Computed values

## cubic Y2MgIn [Fm-3m]
r2SCAN meta-GGA results
g(E_F): 0.65 per eV per atom

## tetragonal Ba2SrMg(110) surface [P4/mmm], 9.2 Å thick
SevenNet-0 (machine-learned potential) results
E_surf: 0.14 J m⁻²

## rhombohedral Ga2Al2B3As7 [R3m]
DFT (PBEsol) results
remark: doubtful: the gap is so narrow that the bands may be crossed or inverted
theoretical energy band gap: 0.07 eV

## trigonal Ga6Al2Se5S3 [P3m1], +1.5% isotropic strain within the (0001) plane
r²SCAN+D3(BJ) results
average volume per atom: 23.9 Å^3/atom

## hexagonal BaGaGe [P63/mmc]
r2SCAN meta-GGA results
Δa/a_0 in percent at a ΔV/V_0 of 1%: 0.30
percentage change in lattice constant c for a volume change of 1%: 0.40

## rhombohedral BiFeO3 [R3m]
r²SCAN+U results
remark: has imaginary modes
maximum imaginary frequency in the phonon spectrum (given as negative): -120 cm-1
upper limit of the phonon spectrum: 699 cm-1
highest LO phonon frequency at Γ: 630 cm-1

## monoclinic Ag2MnF8 [C2/m]
r²SCAN with spin–orbit coupling results
Ag orbital magnetic moment (spin quantization axis along [1 0 0.05]): 0.006 Bohr magnetons
Mn orbital magnetic moment (spin quantization axis along [1 0 0.05]): -0.018 Bohr magnetons
orbital magnetic moment of silver with spins along the b axis: 0.134 Bohr magnetons
orbital magnetic moment of manganese with spins along the b axis: -0.016 Bohr magnetons

## A15 Nb3Sn [Pm-3n]
B3LYP results
average volume per atom: 19.1 Å^3/atom
lab value: volume = 18.49 Å³/atom (diffraction)